Calculated properties

La2CuInS5 (Pnma); r²SCAN (remark: without LO-TO splitting); highest optical phonon frequency at Γ 331 1/cm
UO3 (No. 62); r²SCAN; mean atomic volume 18 Å³/atom [expt.: UO3 (Pm-3m): volume = 18.06 Å³/atom (diffraction)]
SrCsPSe4 (No. 11); r2SCAN+rVV10; splitting of the top two valence bands 0.12 eV
Li3AlMo2O6(AsO4)2 (P-1), holes; r2SCAN with spin–orbit coupling; thermopower at 600 K for a doping level of 1e+18 cm⁻³ 810 uV/K; thermopower at 600 K for a doping level of 1e+19 cm⁻³ 611 uV/K; thermopower at 600 K for a doping level of 1e+20 cm⁻³ 414 uV/K; thermopower at 600 K for a doping level of 1e+21 cm⁻³ 222 uV/K
FeMnMg30O32 (No. 47); r2SCAN+U; Vzz at the Mn nucleus -0.62 ×10²¹ V/m²; electric field gradient asymmetry η at the manganese nucleus 0.47; size of the Mn NMR quadrupolar coupling CQ 4.96 MHz; highest zero-field quadrupole resonance frequency of the Mn nuclei 1.43 MHz; Vzz at the Fe nucleus 18.1 ×10²¹ V/m²; electric field gradient asymmetry η at the iron nucleus 0.03
La2Ni7 (R-3m); r²SCAN; second-order elastic constant C11 197 GPa; second-order elastic constant C12 114 GPa; second-order elastic constant C13 86.3 GPa; second-order elastic constant C33 211 GPa; second-order elastic constant C44 46.9 GPa; second-order elastic constant C14 6.1 GPa
ScNiLiAl (F-43m); r²SCAN; C44 62.08 GPa; Poisson's ratio from the Hill-averaged bulk and shear moduli 0.252; longitudinal wave speed cL in a polycrystal 6.561 km/s; aggregate shear-wave velocity VS 3.780 km/s; Debye temperature from elastic constants 512.0 K
Ir4ScLa2Si3 (No. 115); r²SCAN; second-order elastic constant C11 241 GPa; second-order elastic constant C12 131 GPa; second-order elastic constant C13 118 GPa; second-order elastic constant C33 225 GPa; second-order elastic constant C44 62.3 GPa; second-order elastic constant C66 82.0 GPa
UPb2KBr8 (No. 10); r2SCAN+U; size of the spin moment per uranium atom with spin-orbit interaction included 2.67 μ_B; total ms (with SOC) 2.89 μB per formula unit
Ga2Zn4Sr (No. 65); r²SCAN; shortest Zn–Ga distance 2.55 angstrom; shortest Sr–Ga distance 3.27 angstrom
Al3ZnSc3Ge2 (No. 189); r²SCAN; unscreened intraband plasma energy 3.18 eV; unscreened plasma energy (minimum over polarisation directions) 2.90 eV; lowest volume plasmon energy Ep 15.59 eV; percentage of solar radiation absorbed by an opaque slab 44 %; luminous transmittance of a 10 nm thick film 15 %; width of the hyperbolic region 0.00 eV
CuAg2PO4 (No. 14); r2SCAN+rVV10; ρ_calc 6.12 g cm⁻³; cohesive energy 4.49 eV atom⁻¹; N(EF) 0.127 per eV per atom